Calculated properties

Sn<sub>2</sub>ClF<sub>3</sub> (No. 198)
functional: r2SCAN with independent particles and HSE06's gap
independent-particle electronic dielectric constant: 3.77
Abbe number: 19.0
polarization-dependent absorption edge shift: 0.00 eV
maximum theoretical power conversion efficiency (PCE) of a solar absorber layer 500 nm thick: 0.0 %
optical absorption coefficient α at 589 nm: 0.00 per μm

cubic BaZrO3 (Pm-3m)
functional: r2SCAN+rVV10
V/N: 14.8 Å3/atom
lab value: volume = 14.73 Å³/atom (diffraction)

BiTaSe<sub>2</sub> (No. 187)
functional: r2SCAN+rVV10
magnetic moment: 0.00 μB/atom

defect chalcopyrite ZnGa2Se4 (I-4)
functional: GGA-PBEsol
G<sub>H</sub>: 26.29 GPa
E<sub>Hill</sub>: 65.50 GPa
C<sub>11</sub>: 63.53 GPa
C<sub>12</sub>: 30.07 GPa
C<sub>13</sub>: 33.07 GPa

Al<sub>3</sub>PAs<sub>2</sub> (No. 156), +1% biaxial strain in the (10-10) plane
functional: WC
effective mass of electrons: 0.32 m_e

Ca<sub>2</sub>BCF<sub>3</sub> (No. 54)
functional: r2SCAN+rVV10 with independent particles and HSE06's gap, where absorption reaches 1 per μm
remark: by direct transitions alone, 0.07 eV above the indirect gap
photon energy at which the absorption coefficient reaches 1 μm⁻¹: 1.79 eV

PbPtI<sub>6</sub> (No. 149)
functional: optB86b-vdW
magnetic moment: 0.00 μB/atom

Ti<sub>2</sub>MoBi (No. 139)
functional: r²SCAN
calculated band gap E<sub>g</sub>: 0.00 eV

GdGa<sub>2</sub>AlO<sub>6</sub> (No. 8)
functional: MACE-MPA-0+D3(BJ) (machine-learned potential)
G<sub>H</sub>: 61.21 GPa
E<sub>Hill</sub>: 158.3 GPa

TaCO<sub>4</sub> (No. 65)
functional: r2SCAN+D4
magnetic moment: 0.00 μB/atom

UTa3WC5 (R3m)
functional: r²SCAN
remark: the magnetic order is undecided
magnetic moment: 0.00 μB/atom

ordered Ge<sub>0.5</sub>Si<sub>0.5</sub>C (No. 115), +1% uniaxial strain along [001]
functional: GFN1-xTB (tight binding)
hole effective mass (harmonic mean over directions): 0.652 m_e
total energy per atom referenced to zero strain: 0.839 meV/atom
uniaxial stress (+ tensile, − compressive): 2.277 GPa

B1 KI
functional: GGA-PBEsol
remark: without LO-TO splitting
ω<sub>max</sub>(Γ): 99 1/cm
lab value: KI (Fm-3m): highest zone-centre phonon = 101 cm⁻¹ (film, far-infrared transmission)

La<sub>2</sub>Se<sub>2</sub>S (No. 164)
functional: SevenNet-l3i5 (machine-learned potential)
remark: doubtful: it relaxed to a cell whose proportions differ from the given one's by over 8%
V/N: 28.3 Å3/atom

MoSi<sub>2</sub>N<sub>4</sub> (No. 194)
functional: r2SCAN+rVV10
modulus of elasticity in shear: 99 GPa
Young's modulus: 240 GPa

BaS<sub>3</sub> (No. 113), -2% biaxial strain in the (110) plane
functional: HSE06@PBE
calculated direct band gap: 2.300 eV
lab value: BaS3 (P-421m): optical gap = 2.6 eV (give or take 0.1, at room temperature, from a Tauc plot of transmittance, on a polycrystalline film)

Ag<sub>2</sub>CuAl (No. 119)
functional: r²SCAN
minimum optical phonon frequency ω<sub>min</sub> at the Γ point (imaginary modes negative): 104.6 1/cm

LiPd<sub>5</sub>P (No. 123)
functional: GGA-PBEsol
resistivity ρ at 300 K: 15.0 μΩ·cm

Gd<sub>5</sub>Pb<sub>3</sub> (No. 193)
functional: r²SCAN
calculated density: 9.57 g/cm³
cohesive energy E<sub>c</sub>: 4.27 eV/atom
electronic density of states at the Fermi level N(E<sub>F</sub>): 0.30 per eV per atom

K5Co3O8 (P1)
functional: r2SCAN+U
highest magnetic moment on any atom: 2.90 Bohr magnetons
μ_0M_s: 0.00 T
energy change from FM to the most stable non-FM ordering: -140 meV per magnetic atom

Si<sub>2</sub>O(PO<sub>4</sub>)<sub>2</sub> (No. 12)
functional: r²SCAN
high-frequency dielectric constant: 2.22
frequency of the lowest-lying optical mode: 40 1/cm
max. Gamma-point phonon frequency (incl. LO/TO splitting): 1303 1/cm
reciprocal effective permittivity for polarons (1/ε∞ − 1/ε0): 0.255

TiMo<sub>2</sub> (No. 139)
functional: BEEF-vdW
magnetic moment: 0.00 μB/atom

Pb3In2Se3Cl2 (R3m)
functional: r2SCAN+rVV10
calculated band gap E<sub>g</sub>: 0.44 eV

AuAgLi<sub>2</sub> (No. 225), on the lattice of AuAgZn2
functional: vdW-DF-cx
C<sub>44</sub>: 45.78 GPa
Hill-averaged Poisson ratio: 0.320

Pd, +2.25% shear strain between [110] and [001]
functional: EAM (force field)
total energy per atom referenced to zero strain: 1.663 meV/atom
shear stress component: 1.603 GPa

Heusler TiRu2Al (Fm-3m)
functional: LDA
V/N: 13.4 Å3/atom

Y<sub>2</sub>Se<sub>2</sub>S (No. 63)
functional: r2SCAN+rVV10, with polar phonons by Feynman's polaron
m<sub>p</sub>* (large electron polaron): 0.717 m_e
large-polaron mass m<sub>pol</sub> (holes): 0.669 m_e

fluorite-type AuIn<sub>2</sub>, +1.6% biaxial strain in the (001) plane
functional: PET-OMat-S (machine-learned potential)
V/N: 24.9 Å3/atom
lab value: unstrained AuIn2 (Fm-3m): volume = 22.91 Å³/atom (diffraction)

RuFe<sub>2</sub>Pd (No. 123)
functional: GGA-PBEsol
remark: doubtful
V/N: 12.9 Å3/atom

LuZrNi<sub>2</sub>P<sub>2</sub> (No. 194)
functional: r²SCAN
calculated density: 8.07 g/cm³
ΔE vs. competing phases: -2 meV/atom
cohesive energy E<sub>c</sub>: 5.62 eV/atom
electronic density of states at the Fermi level N(E<sub>F</sub>): 0.25 per eV per atom

Pb2Ta2O7 (Ima2)
functional: HSE
calculated smallest valence-to-conduction band separation at the same k-point: 3.68 eV
calculated band gap in the presence of spin-orbit coupling: 3.38 eV
calculated density: 9.41 g/cm³
ΔE vs. competing phases: 33 meV/atom

HfFe<sub>6</sub>Be<sub>6</sub> (No. 12)
functional: r²SCAN
V/N: 10.5 Å3/atom